Simulation summary

Pd3Ag2O8 (space group C2/m, no. 12) was studied in r2SCAN meta-GGA, where its V/N equals 12.4 Å³ per atom.
Within r2SCAN+U, AcCoRhO6 (space group P312) is found to have a theoretical E_gap of 0.11 eV.
Within r2SCAN meta-GGA, CrMnAgS4 (space group Imma, no. 74) is found to have a per-atom electron population of the occupied Ag(4d) states of 9.7, an occupied Ag 4d band centre relative to EF of -3.88 eV, a per-atom electron population of the occupied Mn(3d) states of 5.2, an occupied Mn 3d band centre relative to EF of -3.80 eV, a per-atom electron population of the occupied Cr(3d) states of 4.7 and an occupied Cr 3d band centre relative to EF of -2.43 eV.
Fd-3m lutetium titanate (110) on a P4_2/mnm tin dioxide (110) substrate was studied in r2SCAN+rVV10 with HSE06 band edges, where its VBM of Lu2Ti2O7 relative to SnO2 equals 0.706 eV and its CBM of Lu2Ti2O7 relative to SnO2 equals 2.13 eV.
Within r2SCAN meta-GGA, CoFe2Si (space group P4mm, no. 99) is found to have a fractional change in magnetic moment per fractional change in volume of 0.71 and a bulk modulus of elasticity of 212 GPa.
Within r2SCAN meta-GGA, Ir2RuY4 (space group R-3m, no. 166) is found to have a R(450 nm) of 40 %, a R(550 nm) of 45 %, a R(633 nm) of 52 % and a R(650 nm) of 54 %.
Cu5La2Ge3 (space group P4mm, no. 99) was studied in r2SCAN meta-GGA, where its calculated density equals 7.56 g/cm³, its energy relative to competing phases equals 58 meV/atom, its atomization energy per atom equals 4.36 eV/atom and its N(EF) equals 0.39 per eV per atom.
Magnéli phase V5O9 was studied in HSE06 hybrid DFT, where its length of lattice vector a equals 5.497 Å, its b equals 6.930 Å, its unit cell dimension c equals 8.412 Å, its unit-cell parameter α equals 70.80 deg, its angle between the a and c axes equals 74.85 deg and its unit cell angle ∠(a, b) equals 72.12 deg. Experimentally, it has a = 5.47 Å (four-circle X-ray diffraction, on the paper's own axes).